Simulation summary

orthorhombic Cu3Rh2Mg3 (space group Pmmm) | r2SCAN | E_form -0.24 eV atom⁻¹
orthorhombic ZnPb3S4 (space group Pmm2) | HSE06 | calculated electronic band gap 1.09 eV
hexagonal AuLaSb (space group P63/mmc) | r2SCAN+rVV10 | solar absorptance α_s (opaque) 50 % | luminous transmittance of a 10 nm thick film 23 % | hyperbolic spectral bandwidth Δ(ħω) 0.00 eV | mean ε2 over 800–2500 nm (interband only, no Drude term) 17
hexagonal Pb2HgMg6 (space group P-62m) | r2SCAN | absorptive part of the interband relative permittivity at 0.5 eV 9.9 | absorptive part of the interband relative permittivity at 0.75 eV 10 | absorptive part of the interband relative permittivity at 1 eV 31 | absorptive part of the interband relative permittivity at 1.25 eV 33 | absorptive part of the interband relative permittivity at 1.5 eV 40 | absorptive part of the interband relative permittivity at 2 eV 48
orthorhombic BiSnIn4 (space group Pmmn) | r2SCAN | shortest In–Sn distance 3.12 Å | smallest indium–indium separation d_min 3.13 Å | shortest Sn–Bi distance 3.13 Å
cubic LaAs (space group Pm-3m) | r2SCAN+rVV10 | absorption cross section per particle volume (C_abs/V) for a small sphere immersed in water, 400 to 700 nm 6.0 μm²/μm³ | absorption cross section per particle volume (C_abs/V) for a small sphere immersed in water, 700 to 1350 nm 6.2 μm²/μm³
orthorhombic CaSO4 (010) with a cubic GeTe (100) overlayer, lattice match 2 | r2SCAN+rVV10 | work per unit area to separate the interface into two free surfaces 0.219 J/m^2 | shortest interfacial contact distance 2.90 Å | interfacial dipole shift 0.0696 eV
La2AgGaS5 (space group Cmc21) | r2SCAN | static dielectric constant 18.9
rhombohedral ZnCd3Se4 (space group R3m) | r2SCAN | cell volume per atom 27.3 Å^3/atom
rhombohedral NaErS2 (10-14)/cubic Si (110) junction, lattice match 2 | r2SCAN+rVV10 with HSE06 band edges (remark: 4f levels left out) | valence-band offset (NaErS2 minus Si) -2.01 eV | conduction-band offset (NaErS2 minus Si) 0.0106 eV
Nb3Br8 (space group R-3m) | SCAN | calculated electronic band gap 0.62 eV; vs experiment: optical gap = 0.37 eV (layer-dimerized low-temperature phase, single crystal, FTIR transmission spectroscopy)
monoclinic RhGe (space group P21/c) | r2SCAN | absorptive part of the interband relative permittivity at 0.5 eV 16 | absorptive part of the interband relative permittivity at 0.75 eV 40 | absorptive part of the interband relative permittivity at 1 eV 34 | absorptive part of the interband relative permittivity at 1.25 eV 33 | absorptive part of the interband relative permittivity at 1.5 eV 26 | absorptive part of the interband relative permittivity at 2 eV 21
tetragonal CuPdSr2N (space group P4/mmm) | r2SCAN | resistivity–mean free path product along the worst axis 128 ×10⁻¹⁶ Ω m²
PdAuAgIn (space group Pmmm), on the lattice of PdAuCuIn | MS-B86bl | calculated electronic band gap 0.00 eV
(150) orthorhombic RhSrGe2 surface (space group Cmcm) | r2SCAN | surface formation energy 0.84 J/m^2
monoclinic FePbP2O7 (space group P21/c) | r2SCAN+U shifted to the HSE06 gap | direct-transition absorption onset at α = 1 × 10⁴ cm⁻¹ 4.47 eV | calculated excess of the optical onset over the energy gap 0.38 eV | direct-transition absorption onset at α = 10 × 10⁴ cm⁻¹ 6.15 eV | α at 589 nm (direct transitions only) 0.00 per μm | ideal PCE at 0.5 μm absorber thickness (direct transitions only) 0.0 %